Calculated properties

Compound  Symmetry  System  Theory  Electronic heat capacity coefficient γ [mJ/(mol K²)]  measured
Co2ScO6  P-31m  -  PBEsol+DMFT  61.650  -
ZrCo2P2  I4/mmm  (100) surface plane, film thickness 3.7 Å  PBEsol+DMFT  11.120  -
Sc4TiCd5  P4/mmm  +1% biaxial strain parallel to (110)  PBEsol+DMFT  29.09  -
Zr2CoNiSb2  P-4m2  -  PBEsol+DMFT  6.708  -
Ni2Cu7  Immm  -  PBEsol+DMFT  18.441  -
Nb4MnFe3  Im-3m  -  PBEsol+DMFT  67.400  -
RuCu8  I4/mmm  using the RuNi8 cell parameters  PBEsol+DMFT  15.750  -
Mn2AlB2 MAB phase  -  +2% biaxial strain parallel to (001)  PBEsol+DMFT  20.220  -
CaNi2As2  P4/nmm  (001) in-plane biaxial strain of -4.5%, no out-of-plane cell relaxation  PBEsol+DMFT  7.200  CaNi2As2 (I4/mmm): Sommerfeld coefficient 9.3 mJ/(mol K²) (from 2 to 10 K, from the heat capacity, on a single crystal)
Ag4Co3IrTe8  R-3m  -1% biaxial strain parallel to (0001)  PBEsol+DMFT  17.95  -
rutile RuO2  -  -  PBEsol+DMFT  14.193  Sommerfeld coefficient 5.13 mJ/(mol K²) (from 1.1 to 10 K, from the heat capacity, on a single crystal)
V2In  I4/mmm  -3% biaxial strain in the (001) plane  PBEsol+DMFT  6.450  -
Ba4CuAgAu2O8  I4/mmm  7.5 GPa  PBEsol+DMFT  19.92  -
Fe3GaAl2  P4/mmm  -1.2% biaxial strain in the (001) plane  PBEsol+DMFT  34.656  -
Sc5Co4Ga  P4/mmm  -  PBEsol+DMFT  21.43  -
Zr4Ir4Fe3Co  P2/m  -  PBEsol+DMFT  106.08  -